Calculations on BeZnS2 [P-4m2] with PET-OMat-S (machine-learned potential) yield an elastic tensor component C44 of 58.56 GPa, a Voigt-Reuss-Hill Poisson ratio ν_VRH of 0.260, a polycrystalline longitudinal elastic wave velocity v_l of 6.485 km/s, an isotropic aggregate V_S of 3.693 km/s and a Debye temperature Θ_D from the average sound velocity of 473.5 K.
With PET-OMAD-S (machine-learned potential), we obtain for delafossite InCuO2 [R-3m] an elastic tensor component C44 of 13.16 GPa, a Voigt-Reuss-Hill Poisson ratio ν_VRH of 0.385, a polycrystalline longitudinal elastic wave velocity v_l of 5.246 km/s, an isotropic aggregate V_S of 2.268 km/s and a Debye temperature Θ_D from the average sound velocity of 319.2 K.
With PET-OMAD-S (machine-learned potential), we obtain for TaNbC2 [P-3m1] an elastic tensor component C44 of 155.1 GPa, a Voigt-Reuss-Hill Poisson ratio ν_VRH of 0.261, a polycrystalline longitudinal elastic wave velocity v_l of 6.815 km/s, an isotropic aggregate V_S of 3.878 km/s and a Debye temperature Θ_D from the average sound velocity of 570.3 K.
With PBEsol, we obtain for InB2P3 [I-4m2] an elastic tensor component C44 of 80.74 GPa, a Voigt-Reuss-Hill Poisson ratio ν_VRH of 0.250, an empirically predicted hardness H_V of 10.86 GPa, a polycrystalline longitudinal elastic wave velocity v_l of 7.211 km/s, an isotropic aggregate V_S of 4.164 km/s and a Debye temperature Θ_D from the average sound velocity of 554.3 K.
With GFN1-xTB (tight binding), we obtain for Sn3Si5 [P-4m2] an elastic tensor component C44 of 34.00 GPa, a Voigt-Reuss-Hill Poisson ratio ν_VRH of 0.327, an empirically predicted hardness H_V of 4.230 GPa, a polycrystalline longitudinal elastic wave velocity v_l of 5.215 km/s, an isotropic aggregate V_S of 2.642 km/s and a Debye temperature Θ_D from the average sound velocity of 298.8 K.
Calculations on Na [Im-3m] with LDA yield an elastic tensor component C44 of 7.02 GPa and a Voigt-Reuss-Hill Poisson ratio ν_VRH of 0.352. As measured, it has a C44 of 4.2 GPa (300 K) and a Poisson's ratio of 0.315 (bcc, 90 K).
With PET-OMAD-S (machine-learned potential), we obtain for KCdSb [P4/nmm] an elastic tensor component C44 of 10.28 GPa, a Voigt-Reuss-Hill Poisson ratio ν_VRH of 0.264, a polycrystalline longitudinal elastic wave velocity v_l of 2.858 km/s, an isotropic aggregate V_S of 1.619 km/s and a Debye temperature Θ_D from the average sound velocity of 170.7 K. Experimentally, KCdSb (P4/nmm) has a longitudinal speed of sound of 2.688 km/s (tetragonal, ceramic, 300 K, ultrasonic echometer) and a transverse speed of sound of 1.565 km/s (tetragonal, ceramic, 300 K, ultrasonic echometer).
Calculations on AgCuSc2S4 [I-4] with MACE-MPA-0 (machine-learned potential) yield an elastic tensor component C44 of 14.46 GPa, a Voigt-Reuss-Hill Poisson ratio ν_VRH of 0.418, a polycrystalline longitudinal elastic wave velocity v_l of 4.538 km/s, an isotropic aggregate V_S of 1.703 km/s and a Debye temperature Θ_D from the average sound velocity of 202.4 K.
Calculations on MgCd2Te3 [I-4m2] with PET-OMAD-S (machine-learned potential) yield an elastic tensor component C44 of 16.56 GPa, a Voigt-Reuss-Hill Poisson ratio ν_VRH of 0.360, a polycrystalline longitudinal elastic wave velocity v_l of 3.242 km/s, an isotropic aggregate V_S of 1.517 km/s and a Debye temperature Θ_D from the average sound velocity of 157.1 K.
Calculations on B2 TiRe with PBEsol yield an elastic tensor component C44 of 76.49 GPa, a Voigt-Reuss-Hill Poisson ratio ν_VRH of 0.345, a polycrystalline longitudinal elastic wave velocity v_l of 5.248 km/s, an isotropic aggregate V_S of 2.550 km/s and a Debye temperature Θ_D from the average sound velocity of 348.8 K.
Calculations on cubic ZnTe (at 1 GPa) with PBEsol yield an elastic tensor component C44 of 32.70 GPa, a Voigt-Reuss-Hill Poisson ratio ν_VRH of 0.312, a polycrystalline longitudinal elastic wave velocity v_l of 3.901 km/s, an isotropic aggregate V_S of 2.037 km/s and a Debye temperature Θ_D from the average sound velocity of 225.1 K. When ZnTe (F-43m) at ambient pressure is measured, the Poisson's ratio is 0.3 and the longitudinal speed of sound is 3.8 km/s (298 K). When ZnTe (cubic, F-43m) at ambient pressure is measured, the C44 is 31.15 GPa (single crystal, 298 K, constant E) and the Debye temperature is 225 K (single crystal).
Calculations on alpha-Mg (at 1 GPa) with PET-OMAD-S (machine-learned potential) yield an elastic tensor component C44 of 19.98 GPa, a Voigt-Reuss-Hill Poisson ratio ν_VRH of 0.271, a polycrystalline longitudinal elastic wave velocity v_l of 6.059 km/s, an isotropic aggregate V_S of 3.394 km/s and a Debye temperature Θ_D from the average sound velocity of 402.5 K. When Mg (P63/mmc) at ambient pressure is measured, the C44 is 16.4 GPa (single crystal, 298 K), the longitudinal speed of sound is 5.77 km/s (drawn, annealed) and the transverse speed of sound is 3050 m/s (mean value). When Mg (hcp, P63/mmc) at ambient pressure is measured, the Poisson's ratio is 0.28 (298 K). When Mg (hexagonal, P63/mmc) at ambient pressure is measured, the Debye temperature is 330 K.